DFT results

Calculations on SrPd4CuSb2 (space group R-3m, rhombohedral) with DFT (r2SCAN) yield a modulus of the copper nuclear quadrupole coupling e²Qq/h of 7.63 MHz and a frequency of the uppermost Cu NQR line of 3.82 MHz.
Calculations on a tungsten dopant on a tantalum site in aluminum tantalate (space group I41md, tetragonal) with DD-RSH-CAM yield a trap level Et − Ev (+1/0) of 3.09 eV and a trap depth Ec − Et (+1/0) of 2.46 eV.
Calculations on Ba2U3S8 (space group C2/m, monoclinic) with r²SCAN+rVV10 yield a cell volume per atom of 30.6 Å3/atom.
With DFT (r2SCAN), we obtain for BaAgScS3 (space group Pnma) a zz component of the Sc electric-field-gradient tensor in its principal axis system of -2.13 ×10²¹ V/m², a (Vxx − Vyy)/Vzz at the Sc site of 0.67, a modulus of the scandium nuclear quadrupole coupling e²Qq/h of 11.3 MHz and a frequency of the uppermost Sc NQR line of 2.31 MHz.
With HLE16, we obtain for In5P2As3 (space group R3m, rhombohedral) an electron effective mass of 0.04 m₀.
With PET-MAD, by classical dynamics at 300 K, we obtain for Sr2PdIn3 (space group Cm) (temperature: 800) a coefficient of linear thermal expansion (CLTE) at 300 K from MD simulations using a universal machine-learning potential of 20.9 ppm/K.
With DFT (r2SCAN), we obtain for BaMg2O3 (space group Cmc21, orthorhombic) a density of 4.29 g cm⁻³, a formation energy ΔEcp relative to the most competing phases of 90 meV per atom and a cohesive energy per atom of 5.14 eV per atom.
Calculations on FeNiAu (space group Imm2, orthorhombic) with DFT (r2SCAN) yield a minimum Fe–Ni interatomic distance of 2.45 Å and a minimum Fe–Au interatomic distance of 2.69 Å.
With revPBE+D3, we obtain for lead germanate (space group P3, trigonal) (remark: D3 may have made this false) an a of 10.371 Å and a lattice constant c of 10.806 Å. In the lab, Pb5Ge3O11 (P3) shows a = 10.19, c = 10.624 Å (diffraction).
Calculations on Ca2Co2GeN (space group Immm, orthorhombic) with DFT (r2SCAN) yield an E_f of -0.57 eV per atom.
With DFT (r2SCAN), we obtain for Na2ScCrS4 (space group P2/m, monoclinic) an E_f of -1.62 eV per atom.
With r²SCAN+rVV10 with HSE06 band edges, we obtain for CuPd(110) on CuAlO2(01−12) (delafossite structure) an n-type Schottky barrier of 1.87 eV.